Cr2MnO8W (Cmmm) | HSE | calculated band gap 1.69 eV
SbAsTe3 (P31c) | HSE | calculated band gap 0.66 eV
OsRu3Se8 (R-3) | r²SCAN | calculated band gap 0.33 eV
Nb2CuZn (P4/mmm) | r²SCAN | calculated band gap 0.00 eV
Li2NaO6Rh3 (C2/m) | r²SCAN | calculated band gap 1.71 eV
Cu5MnBr12 (C2/m) | r2SCAN+U+rVV10 | calculated band gap 0.57 eV
Br4Cs2F2V (C2/m) | HSE | calculated band gap 2.42 eV
Fr2NaGdBr6 (Fm-3m) | HSE | calculated band gap 5.28 eV
S3SnZr (Pnma) | PBE+D3 | calculated band gap 0.79 eV [measured: band gap = 1.21 eV (powder, optical measurement)]
Au6CaZn6 (P6/mmm) | r²SCAN | calculated band gap 0.00 eV
CaCrIO2 (C2/m) | r2SCAN+U | calculated band gap 2.49 eV
Ca10N4S3Se (P1) | HSE12s+SOC | calculated band gap 2.35 eV
AlCa7O48Sr16TaW7 (P1) | r2SCANh | calculated band gap 4.18 eV
CaGaGeRh2 (P4/nmm), (100) slab, 4.1 Å thin film | GGA-PBEsol | calculated band gap 0.00 eV
zincblende mercury(II) selenide, ε_biax = +2% in the (110) plane | r²SCAN | calculated band gap 0.00 eV [measured: unstrained HgSe (F-43m): band gap = 0.0 eV (zero-gap material)]
AlF6Ir (R-3), (10-10) slab, 4.3 Å thin film | HISS | calculated band gap 4.11 eV